r²SCAN gives CoRuIr2 in No. 123 an elastic stiffness constant C11 of 615 GPa, an elastic stiffness constant C12 of 107 GPa, an elastic stiffness constant C13 of 222 GPa, an elastic stiffness constant C33 of 463 GPa, an elastic stiffness constant C44 of 236 GPa and an elastic stiffness constant C66 of 148 GPa.
r2SCAN+rVV10 predicts that Y3Al5O12(110) on cubic CdSe(110) has a smallest cross-interface atomic separation of 2.15 angstrom.
r²SCAN gives ZrPd2Pt in No. 63 an avg. Bader charge (Zr) of 1.87 e, an avg. Bader charge (Pd) of -0.46 e and an avg. Bader charge (Pt) of -0.94 e.
r²SCAN predicts that aluminum phosphide (AlP) in No. 136 (biaxially strained by +3% in the (100) plane) has an atomic volume of 22.1 A^3/atom.
r2SCAN+rVV10 gives Y6Ge2BiSe3 in No. 12 a perceptual lightness L* of 65, a CIE a* of 2, a b* value of 0.00 and a C*ab of 2.
r²SCAN gives TiCr in No. 194 a (ρλ)_max (worst transport axis) of 94.4 ×10⁻¹⁶ Ω m².
r²SCAN predicts that La2CuSb4 in No. 115 has a median phonon energy weighted by contribution to the resistivity at 77 K of 9.0 meV.
optB86b-vdW gives zinc telluride (ZnTe) in No. 181 (strained +6.75% in shear between [0001] and [1-100]) a frequency of the lowest Γ-point optical mode (negative values denote imaginary frequencies) of 34.28 cm^-1.
r²SCAN gives ordered Ta0.25Nb0.75V2 in No. 156 an ωp of 2.44 eV, an rms electron group velocity at EF of 1.97 ×10⁵ m/s, a product of electrical resistivity ρ and carrier mean free path λ of 18.7 ×10⁻¹⁶ Ω m², a minimum unscreened plasma frequency of 2.27 eV, a maximum plasma frequency of 2.52 eV and a ρλ along the most favorable axis of 17.6 ×10⁻¹⁶ Ω m².
HSE06 predicts that Sn on Ga's site in ZnGa2SiAs4 in I-42m has a charge-state transition level (0/+) referenced to the VBM of 1.68 eV and a charge-state transition level (0/+) under the CBM of 0.00 eV.
r²SCAN predicts that neutral antisite nickel on the germanium sublattice (Ni_Ge) in Heusler LiNi2Ge (calculated in a cell of 32 atoms) has a mean outward displacement of first-shell atoms from the defect site of -0.007 angstrom and a displacement d_max of the most displaced host atom of 0.035 angstrom.
HSE06 predicts that a silicon–vacancy defect pair (Si_Hf–V_Zr) in ordered Hf0.5Zr0.5O2 in No. 7 (ordered alloy) (remark: the host may rearrange around Si_Hf–v_Zr(-1); Si_Hf–v_Zr can rearrange into a lower defect) has a metastable charge-state transition level (2-/-) referenced to the VBM of 1.97 eV and a metastable charge-state transition level (2-/-) under the CBM of 3.61 eV.
r2SCAN+rVV10 shifted to the HSE06 gap gives Ba5Ge2Br2 in No. 64 a refractive index na at 589 nm of 2.93, a refractive index along the b axis at 589 nm of 2.71 and a refractive index n in the crystallographic c direction at λ = 589 nm of 2.80.
r²SCAN predicts that Co3Rh2Pt2 in C2/m has a net magnetic moment μ of 1.19 μB per atom.
r²SCAN gives HoSnGe in No. 63 an ε2^inter(0.5 eV) of 57, an ε2^inter(0.75 eV) of 39, an ε2^inter(1 eV) of 24, an ε2^inter(1.25 eV) of 21, an ε2^inter(1.5 eV) of 20 and an ε2^inter(2 eV) of 17.
r2SCAN+rVV10 predicts that AuSnGeAs in No. 160 has a density of electronic states at εF of 0.33 per eV per atom.
PBEsol+SOC predicts that titanium tin carbide MAX phase has a free-carrier plasma frequency of 4.5 eV, an rms electron speed at EF of 0.51 ×10⁶ m/s, a logarithmic average phonon frequency ω_log of 29 meV, an α²F(ω)/ω-weighted RMS phonon energy of 39 meV, a product λ⟨ω²⟩ of electron-phonon coupling strength and mean-square phonon energy of 380 meV² and an energy below which phonons contribute 50% of the EPC constant λ of 31 meV.
r²SCAN gives palladium sulfide (PdS) in No. 131 a cutoff MFP giving half of the total lattice thermal conductivity at 300 K by the BTE with the r2SCAN meta-GGA of 130.6 nm and a Γ_4ph/Γ_total of heat-carrying phonons at 300 K (r2SCAN, BTE) of 12.1 %.
PBEsol predicts that MgInAlTe4 in No. 82 has a Debye temperature from elastic constants of 180.5 K.
r2SCAN+rVV10 with HSE06 band edges gives a film of NbC(100) on cubic LaAlO3(110) (remark: this method failed a lab check: a barrier's change between two metals on one substrate) a Schottky barrier to the conduction band of 0.897 eV and a Schottky barrier to the valence band of 3.97 eV.
r2SCAN+rVV10 gives Ba2CaIn2Bi4 in No. 12 a N(EF) with SOC of 0.25 per eV per atom.
r2SCAN+U+rVV10 gives Rb2LiCrI6 in No. 12 a root-mean-square displacement of Rb along one axis at 298 K of 0.227 angstrom, a root-mean-square displacement of Li along one axis at 298 K of 0.204 angstrom, a root-mean-square displacement of Cr along one axis at 298 K of 0.138 angstrom and a root-mean-square displacement of I along one axis at 298 K of 0.175 angstrom.
r²SCAN gives Lu2Mo2C3 in No. 12 an elastic stiffness constant C11 of 349 GPa, an elastic stiffness constant C12 of 107 GPa, an elastic stiffness constant C13 of 112 GPa, an elastic stiffness constant C22 of 320 GPa, an elastic stiffness constant C23 of 88.7 GPa and an elastic stiffness constant C33 of 290 GPa.
r²SCAN predicts that ZrVCo in No. 74 has a formation energy from the elements of -0.16 eV per atom.
r2SCAN shifted to the HSE06 gap+SOC predicts that CdTe in R-3m has a long-wavelength refractive index of 2.61, an electronic part of the relative permittivity (εel) of 6.80, a refractive index n (λ = 589 nm) of 3.07, a birefringence Δn at long wavelengths of 0.061, a birefringence Δn at 589 nm of 0.237 and an E_onset (direct absorption, α = 1/μm) of 2.05 eV. Experimentally, CdTe (F-43m) has an electronic permittivity of 7.3. Experimentally, CdTe (zincblende, F-43m) has a refractive index of 2.6 (infrared).
r²SCAN gives CaY2Se3 in No. 164 a perceptual lightness L* of 68, a CIE a* of 16, a b* value of 49 and a C*ab of 51.
HSE06+SOC gives hafnium pentatelluride (HfTe5) in No. 63 an intrinsic σ/τ at 300 K of 0.86 ×10¹⁸ per Ω m s, an intrinsic σ/τ at 600 K of 5.0 ×10¹⁸ per Ω m s and an intrinsic σ/τ at 900 K of 13 ×10¹⁸ per Ω m s.
r²SCAN predicts that Y3Rh9Ga3Si2 in P-62m has an Y 4d partial density of states at the Fermi level per eV per Y atom of 0.29, a Rh 4d partial density of states at the Fermi level per eV per Rh atom of 0.40, a Ga 4s partial density of states at the Fermi level per eV per Ga atom of 0.021, a Ga 4p partial density of states at the Fermi level per eV per Ga atom of 0.31 and a Si 3p partial density of states at the Fermi level per eV per Si atom of 0.14.
r2SCAN+U+rVV10 shifted to the HSE06 gap predicts that ordered Cs0.5Li0.5FeCl3 in No. 1 has an E_onset (direct absorption, α = 1/μm) of 3.90 eV, a theoretical energy difference ΔE (absorption onset minus band gap) of 0.20 eV, an E_onset (direct absorption, α = 10/μm) of 5.37 eV, a direct absorption coefficient at 589 nm of 0.00 per μm and an ideal solar conversion efficiency of a 0.5 micron thick PV cell without phonon-assisted absorption of 0.2 %.
WC predicts that the (001) surface of PtNiZn3 in C2/c (8.6 Å film) has an electronic density of states near the Fermi level (within about 0.2 eV) of 0.400 states/eV per atom.
CHGNet 0.3.0 (machine-learned potential) gives ZrNi2Si2 in No. 139 an atomic volume of 13.8 A^3/atom. Measurements on ZrNi2Si2 (I4/mmm) find a volume of 13.61 Å³/atom (diffraction).
HSE06 gives C13H14N2O2 in P-1 a theoretical band-gap energy of 4.40 eV.